Calculations on α-Li2O (applied [001]–[110] shear of +0.75%) with rigid-ion Morse (force field) yield a lowest optical phonon at the zone centre (negative if imaginary) of 485.6 cm⁻¹.
Calculations on ZnCNi3 in Pm-3m (on the lattice of MgCNi3) with DFT (LDA) yield a lowest optical phonon at the zone centre (negative if imaginary) of 141.3 cm⁻¹.
Calculations on BaLi4P2 in I4_1/amd with DFT (PBEsol) yield a lowest optical phonon at the zone centre (negative if imaginary) of 31.88 cm⁻¹.
In experiments on AlLiO2 (P41212), the thermal conductivity is 13.5 W/(m K) (300 K, experimental value quoted from Ortiz et al.). With DFT (PBEsol), we obtain for δ-AlLiO2 a lowest optical phonon at the zone centre (negative if imaginary) of 184.5 cm⁻¹, a mean lattice thermal conductivity at 300 K of 22.10 W/(m K), a lattice thermal conductivity across the c axis at 300 K of 23.78 W/(m K), a lattice thermal conductivity along the c axis at 300 K of 18.76 W/(m K) and a mean lattice thermal conductivity at 300 K with a single isotope of each element of 22.24 W/(m K).